Simulation summary

r2SCAN meta-GGA predicts that tetragonal Co4CuGa5 [No. 123] has a volume of 11.9 Å³/atom.
r2SCAN meta-GGA predicts that cubic Hf6PtSn [No. 200] has a volume of 20.5 Å³/atom.
rev-vdW-DF2 gives trigonal boron monoselenide (BSe) [No. 164] a volume of 16.5 Å³/atom.
In experiments on PtGa2 (Fm-3m), the volume is 17.21 Å³/atom (diffraction). r2SCAN meta-GGA gives fluorite-type PtGa2 [Fm-3m] a volume of 17.4 Å³/atom.
r2SCAN meta-GGA gives monoclinic Rb3Bi3Te2SSe3 [No. 8] a volume of 34.0 Å³/atom.
r2SCAN meta-GGA gives Na2BaGeO4 [I-42m] a volume of 14.8 Å³/atom.
DFT-LDA gives tetragonal ordered HgS0.5Te0.5 [No. 115] a volume of 29.1 Å³/atom.
r2SCAN+U gives tetragonal RaFe2CmO5 [No. 123] a volume of 13.6 Å³/atom.
r2SCAN meta-GGA gives orthorhombic Tb3Ir2Ge3 [No. 63] a volume of 20.2 Å³/atom.
r2SCAN meta-GGA predicts that tetragonal PtAl4Ga [No. 123] has a volume of 17.6 Å³/atom.
r2SCAN+D4 gives rhombohedral bismuth arsenide (BiAs) [No. 155] a volume of 30.8 Å³/atom.
DFT (PBEsol) gives monoclinic Ta2Pd4Cu3 [No. 12] a volume of 14.0 Å³/atom.